Computed values

Within r²SCAN+rVV10, Fr2RbPuCl6 (francium rubidium plutonium chloride) (space group Fm-3m) is found to have an enthalpy of formation of -2.38 eV per atom.
Within r²SCAN, Zr2AuGa2 intermetallic (space group P4/mbm) is found to have a free-carrier plasma frequency of 2.56 eV, a square root of the mean-square Fermi velocity of 4.08 ×10⁵ m/s, a ρ0 × λ of 31.4 ×10⁻¹⁶ Ω m², a smallest principal plasma frequency of 1.83 eV, a largest principal plasma frequency of 3.59 eV and a ρ × λ (best axis) of 15.9 ×10⁻¹⁶ Ω m².
Nb3S4Se4Ti (space group P3m1) was studied in LDA, where its mean density of states in a window of roughly ±0.4 eV centred on EF equals 0.655 states/eV per atom and its largest atomic spin magnetic moment equals 0.000 μ_B.
La3CuO (lanthanum copper oxide) (space group Pnma) was studied in r²SCAN, where its CIE L* equals 84, its CIELAB a* equals -4, its colour coordinate b* equals 13 and its C*ab equals 13.
TiSe (titanium selenide) (space group P63/mmc) was studied in r²SCAN, where its volume equals 17.2 Å³/atom. Measurements on it find a volume of 17.06 Å³/atom (diffraction).
Within r²SCAN+rVV10, SrSnSe3 (strontium tin selenide) (space group P21/c) is found to have a Sr-site Vzz of -4.63 ×10²¹ V/m², an asymmetry parameter η of the Sr EFG tensor of 0.32, a Sr NQCC (absolute value) of 34.2 MHz, a highest NQR transition frequency for Sr of 5.65 MHz, a Sn-site Vzz of -7.67 ×10²¹ V/m² and an asymmetry parameter η of the Sn EFG tensor of 0.34.
Within r²SCAN+U, Fe3O13P3Sr (space group P21/m) (300 K) is found to have a 50% thermal conductivity accumulation frequency at 100 nm grain size of 66 cm-1 and a 90% thermal conductivity accumulation frequency at 100 nm grain size of 218 cm-1.
Interstitial Mg (Mg_i) in Mg3O6Te (space group R3) was studied in r²SCAN with HSE06 band edges (remark: further charges may be stable), where its zero-phonon line energy E_ZPL for capture of a hole by the defect with charge 0 equals 3.77 eV, its lattice relaxation energy for hole capture by the 0 charge state equals 1.17 eV, its mean phonon energy Eph for capture of a hole by the 0 charge state equals 68 meV, its lower bound to the Huang-Rhys S factor for hole capture at a centre in charge state 0 equals 17.3, its classical barrier for nonradiative hole capture in charge state 0 equals 1.44 eV and its Eem (radiative h⁺ capture, initial charge 0) equals 2.60 eV.